| Formula | Symmetry | Case | Functional | Cell volume per atom [Å^3/atom] | measured |
|---|---|---|---|---|---|
| F6HgMn | R-3 | - | DFT-PBE | 15 | - |
| PtSi3Th | I4mm | - | DFT-PBEsol | 18 | - |
| N2SiTi | R-3m | - | PET-MAD-S 1.6 (machine-learned potential) | 9 | - |
| Ba3P14 | P-1 | - | r2SCAN+rVV10 | 29 | Ba3P14 (P21/c): volume = 24.94 Å³/atom (diffraction) |
| InRhF6 | R-3 | - | r2SCAN+rVV10 | 13 | - |
| BeHF | P-4 | - | DFT (r2SCAN) | 10 | - |
| AlF6MgRb | Imma | - | DFT (r2SCAN) | 14 | - |
| CHfN3Ti3 | P4mm | - | DFT-PBEsol | 10 | - |
| FeHO5Sc2 | P3m1 | - | r2SCAN+rVV10 | 11 | - |
| Mg2SiGeAs4 | I-4 | - | DFT-PBEsol | 24 | - |
| Fe3Ni5Pt4 | Amm2 | +1.5% equibiaxial strain in (010) | PET-OMat-S (machine-learned potential) | 13 | - |
| ordered Ba0.75Sr0.25Te | Pm-3m | - | PET-OMAD-S (machine-learned potential) | 41 | - |
| hexagonal diamond Si | P63/mmc | - | PET-OMat-S (machine-learned potential) | 20 | Si (Fd-3m): volume = 20.02 Å³/atom (298 K, diffraction) |
| I3LiV | R3c | - | DFT (r2SCAN) | 30 | - |
| AsFeLi | Pnma | - | DFT-PBE | 14 | AsFeLi (P4/nmm): volume = 14.94 Å³/atom (100 K, diffraction) |
| Cs2RbAlCl6 | Fm-3m | - | DFT (r2SCAN) | 32 | - |